crystal, space group, case, experimental value, functional, remark, result
Mn5Pb, "Cmmm, orthorhombic", -, -, GGA-PBEsol, -, volume 12.7 Å³ per atom
WFe3, "Fm-3m, cubic", -, -, r2SCAN meta-GGA, -, site moments (W) -0.45 μB
Na8As2Se, "C2/m, monoclinic", -, -, r2SCAN+rVV10, -, highest phonon frequency 242 cm-1; highest longitudinal phonon frequency at gamma 242 cm-1; mean phonon frequency 138 cm-1; Debye temperature of the mean phonon frequency 264 K; widest phonon gap 0 cm-1; zero point energy 25.6 meV/atom
Sr3MoO6, "P2_1/c, monoclinic", -, -, r2SCAN meta-GGA, -, elastic constant (C46) 9.9 GPa
Pt3Au2, P-3m1, -, -, HISS, without LO-TO splitting, highest zone-center phonon 156 cm⁻¹
NbPt5, "Cmmm, orthorhombic", -, -, r2SCAN meta-GGA, -, colour CIELAB (L*) 84; colour CIELAB (a*) -1; colour CIELAB (b*) -1; colour CIELAB (C*) 2
Na2Cu2ZrS4, "C2/m, monoclinic", "Nb_{Zr} center, under the most favorable growth conditions for the defect", -, r2SCAN with HSE06 band edges, -, formation energy with Fermi level at valence band top (charge +1) 0.42 eV; formation energy with Fermi level at valence band top (charge 0) 0.65 eV; formation energy with Fermi level at valence band top (charge -1) 1.60 eV
WCrCo2, "P4/mmm, tetragonal", "neutral V_{Cr} center, 32-site supercell", -, HSE06 hybrid DFT, -, density of states within about 0.4 eV of the Fermi level 0.529 states/eV per atom
Ca2Cu3AgGa4, "P-4m2, tetragonal", -, -, r2SCAN meta-GGA, -, formation energy -0.32 eV per atom
CsPd4Se2Cl4, "P-42m, tetragonal", -, -, r2SCAN meta-GGA, -, density 4.90 g/cm³; energy above competing phases 16 meV/atom; cohesive energy 3.33 eV/atom; states at Fermi level 0.21 per eV per atom
Sr2CaS3, "P-3m1, trigonal", -, -, r2SCAN+rVV10, -, mean Bader charge (Sr) 1.51 e; mean Bader charge (Ca) 1.53 e; mean Bader charge (S) -1.52 e
Mn2Au3Al, "Cmmm, orthorhombic", -, -, r2SCAN meta-GGA, -, volume 16.3 Å³ per atom
film of largely disordered Mg3V on amorphous HfO2, -, -, -, r2SCAN with HSE06 band edges, a learned potential made the glass; doubtful, hole barrier 4.567 eV
sinoite (disilicon dinitride oxide), -, H_{i}-V_{O} associate, -, HSE06 hybrid DFT, the atom fills the vacancy, metastable transition level above valence band (+1/0) 3.87 eV; metastable transition level below conduction band (+1/0) 2.73 eV; metastable transition level above valence band (0/-1) 3.64 eV; metastable transition level below conduction band (0/-1) 2.97 eV
Ni2Ge (101) (Pnma) contact on BaMg2P2 (0001) (P-3m1), -, -, -, r2SCAN+rVV10 with HSE06 band edges, this method failed a lab check: a barrier's change between two metals on one substrate, electron barrier 0.59 eV; hole barrier 1.17 eV
barium nickel tantalate, "P-3m1, trigonal", -, -, GGA-PBE, -, spin moment of Ni 1.60 μB
TiNb4Rh5, P4/mmm, -, -, r2SCAN meta-GGA, -, field gradient Vzz (Ti) 0.69 ×10²¹ V/m²; field gradient's asymmetry (Ti) 0.00; quadrupole coupling size (Ti) 4.12 MHz; highest NQR line (Ti) 0.882 MHz
Sc6VBi2, P-62m, -, -, r2SCAN meta-GGA, -, elastic constant (C11) 124 GPa; elastic constant (C12) 37.6 GPa; elastic constant (C13) 43.8 GPa; elastic constant (C33) 97.5 GPa; elastic constant (C44) 51.0 GPa
CoNbTe2, "Cmce, orthorhombic", -, -, r2SCAN+rVV10, -, field gradient Vzz (Co) -4.61 ×10²¹ V/m²; field gradient's asymmetry (Co) 0.99; quadrupole coupling size (Co) 46.9 MHz; highest NQR line (Co) 8.97 MHz; field gradient Vzz (Nb) 8.59 ×10²¹ V/m²; field gradient's asymmetry (Nb) 0.22
TePBr, P3m1, -, -, r2SCAN+D3(BJ), -, lowest optical phonon at the zone centre (negative if imaginary) 76.43 cm⁻¹; mean lattice thermal conductivity at 300 K 3.065 W/(m K); lattice thermal conductivity across the c axis at 300 K 4.144 W/(m K); lattice thermal conductivity along the c axis at 300 K 0.908 W/(m K); mean lattice thermal conductivity at 300 K with a single isotope of each element 3.092 W/(m K)
gallium, "Cmce, orthorhombic", NM calculation, Ga (Cmce): volume 19.47 Å³/atom (diffraction), r2SCAN meta-GGA, -, volume 19.2 Å³ per atom
Ba2Ni3O8, C2/m, -, -, r2SCAN+U, -, energy above hull 184 meV/atom; density 5.65 g/cm³
La3MnAlS7, P63, "(10-10) surface, ending in S over S and La", -, r2SCAN meta-GGA, -, moment within spheres of topmost atoms (Mn) 4.20 μB
Sc2NbN3, I4/mmm, (110) surface, -, r2SCAN meta-GGA, -, adsorption energy of whole NH3 in r2SCAN -0.71 eV
AgHg2InS4, "Cm, monoclinic", -, -, HSE06 + SOC, -, undoped Seebeck coefficient (600 K) -429 μV/K; undoped Seebeck coefficient (900 K) -296 μV/K
Y2Ru3Ga4, "Fmmm, orthorhombic", -, -, r2SCAN meta-GGA, -, resistivity times mean free path along worst axis 22.9 ×10⁻¹⁶ Ω m²
PdCu4, "I4/m, tetragonal", -, -, HSE12s, -, density of states within about 0.2 eV of the Fermi level 0.235 states/eV per atom
CrTa2O5N, "P2_1, monoclinic", -, -, r2SCAN+U, -, elastic constant (C11) 297 GPa; elastic constant (C12) 198 GPa; elastic constant (C13) 153 GPa; elastic constant (C22) 297 GPa; elastic constant (C23) 154 GPa; elastic constant (C33) 456 GPa
ZrGeSeS3, "Cmc2_1, orthorhombic", absolute temperature 600 K, -, r2SCAN+rVV10, -, frequency below which heat is carried in 100 nm grains (50%) 68 cm-1; frequency below which heat is carried in 100 nm grains (90%) 150 cm-1
magnesium sulfate, "Pnma, orthorhombic", -, -, r2SCAN meta-GGA, -, elastic constant (C44) 41.7 GPa; elastic constant (C55) 55.0 GPa; elastic constant (C66) 58.1 GPa
TiMo5, "Cmmm, orthorhombic", -, -, r2SCAN meta-GGA, "metallic, and in good metals electrons carry most of the heat", bulk over shear modulus 2.25; longitudinal sound speed 6.45 km/s; transverse sound speed 3.41 km/s; mean sound speed 3.81 km/s; Debye temperature 454 K; minimum lattice thermal conductivity 1.2 W/(m K)
CrRuZn, "I4mm, tetragonal", -, -, r2SCAN + SOC, -, magnetic anisotropy energy 0.15 meV per magnetic atom